Simulation summary

* CdHgS₂ (P4̄m2), 3/3 superlattice: r2SCAN meta-GGA orientation-averaged phonon thermal conductivity at 300 K 1.047 W/m·K, κ_lat ⊥ c at 300 K 1.251 W/m·K, lattice thermal conductivity in the c direction at 300 K 0.638 W/m·K, isotopically pure lattice thermal conductivity κ_pure at 300 K, averaged over x, y and z 1.059 W/m·K
* HfZrO4 (Cmmm), +0.5% biaxial strain in the (100) plane: PET-MAD-S 1.6 (machine-learned potential) orientation-averaged phonon thermal conductivity at 300 K 18.25 W/m·K, isotopically pure lattice thermal conductivity κ_pure at 300 K, averaged over x, y and z 18.42 W/m·K
* RuSbS (P2₁/c): PET-OMat-S (machine-learned potential) orientation-averaged phonon thermal conductivity at 300 K 21.49 W/m·K, isotopically pure lattice thermal conductivity κ_pure at 300 K, averaged over x, y and z 22.17 W/m·K
* hexagonal zinc telluride (P6₃mc), uniaxial strain ε = +0.75% along [112̄0]: r2SCAN meta-GGA (remark: doubtful: the differences between the cells may be largely numerical noise or rounding) orientation-averaged phonon thermal conductivity at 300 K 15.53 W/m·K, κ_lat ⊥ c at 300 K 15.70 W/m·K, lattice thermal conductivity in the c direction at 300 K 15.17 W/m·K, isotopically pure lattice thermal conductivity κ_pure at 300 K, averaged over x, y and z 16.11 W/m·K [expt.: unstrained ZnTe (F-43m): thermal conductivity = 0.18 W/(cm K) (300 K, lattice part); unstrained ZnTe (cubic, F-43m): thermal conductivity = 0.18 W/(cm K) (300 K)]
* NaPt2Se3 (R-3m): r2SCAN meta-GGA (remark: doubtful: two programs disagree under PBEsol) orientation-averaged phonon thermal conductivity at 300 K 2.416 W/m·K, isotopically pure lattice thermal conductivity κ_pure at 300 K, averaged over x, y and z 2.469 W/m·K
* YVO₄ (yttrium orthovanadate) (I4₁/amd): GGA-PBEsol orientation-averaged phonon thermal conductivity at 300 K 8.579 W/m·K, κ_lat ⊥ c at 300 K 7.551 W/m·K, lattice thermal conductivity in the c direction at 300 K 10.63 W/m·K, isotopically pure lattice thermal conductivity κ_pure at 300 K, averaged over x, y and z 8.586 W/m·K [expt.: thermal conductivity = 9.5 W/(m K) (single crystal, along c, undoped, approximate literature average), thermal conductivity = 8.9 W/(m K) (in the basal plane, 295 K, quasi-one-dimensional flash method)]
* InAl4N5 (R-3m), +1.6% biaxial strain in the (0001) plane: PET-OMat-S+D3(BJ) (machine-learned potential) orientation-averaged phonon thermal conductivity at 300 K 12.14 W/m·K, κ_lat ⊥ c at 300 K 14.02 W/m·K, lattice thermal conductivity in the c direction at 300 K 8.382 W/m·K, isotopically pure lattice thermal conductivity κ_pure at 300 K, averaged over x, y and z 12.15 W/m·K
* Sc₄Au₄SnGe₃ (P4̄3m): GGA-PBEsol orientation-averaged phonon thermal conductivity at 300 K 11.22 W/m·K, isotopically pure lattice thermal conductivity κ_pure at 300 K, averaged over x, y and z 11.29 W/m·K
* RbYS2 (R3m): PET-OMat-S (machine-learned potential) orientation-averaged phonon thermal conductivity at 300 K 3.375 W/m·K, κ_lat ⊥ c at 300 K 4.099 W/m·K, lattice thermal conductivity in the c direction at 300 K 1.928 W/m·K, isotopically pure lattice thermal conductivity κ_pure at 300 K, averaged over x, y and z 3.400 W/m·K
* BaCaS₂ (R3̄m): r2SCAN meta-GGA (remark: doubtful) orientation-averaged phonon thermal conductivity at 300 K 4.426 W/m·K, κ_lat ⊥ c at 300 K 4.617 W/m·K, lattice thermal conductivity in the c direction at 300 K 4.046 W/m·K, isotopically pure lattice thermal conductivity κ_pure at 300 K, averaged over x, y and z 4.479 W/m·K
* SnSi₇ (Pmm2): PET-OMat-S (machine-learned potential) orientation-averaged phonon thermal conductivity at 300 K 38.14 W/m·K, isotopically pure lattice thermal conductivity κ_pure at 300 K, averaged over x, y and z 40.98 W/m·K
* zinc-blende GaSb (F-43m): PET-OMAD-S+D3(BJ) (machine-learned potential) orientation-averaged phonon thermal conductivity at 300 K 27.87 W/m·K, isotopically pure lattice thermal conductivity κ_pure at 300 K, averaged over x, y and z 28.62 W/m·K [expt.: thermal conductivity = 40 W/(m K) (300 K)]